crystal & symmetry & theory & remark & direction-averaged lattice contribution to the thermal conductivity at 300 K [W/(m K)] & lattice contribution to the thermal conductivity normal to the c axis at 300 K [W/(m K)] & lattice thermal conductivity parallel to c (300 K) [W/(m K)] & Tr(κ$_{L}$)/3 at 300 K with zero isotopic mass variance [W/(m K)] & observed \\
\hline
beta-cristobalite-type germanium oxide & I-42d & DFT-PBEsol & - & 10.86 & 12.14 & 8.302 & 11.01 & GeO2 (P42/mnm): thermal conductivity = 52.9 W/(m K) (film, 1100 nm, along c, 300 K, time-domain thermoreflectance) \\
ordered Na$_{2}$Se$_{0.5}$S$_{0.5}$ & P4/mmm & DFT-r2SCAN & - & 4.144 & 4.163 & 4.105 & 4.182 & - \\
Ag$_{2}$HgGeS$_{4}$ & I-42m & DFT-r2SCAN & doubtful: two programs disagree under PBEsol & 0.479 & 0.519 & 0.400 & 0.481 & - \\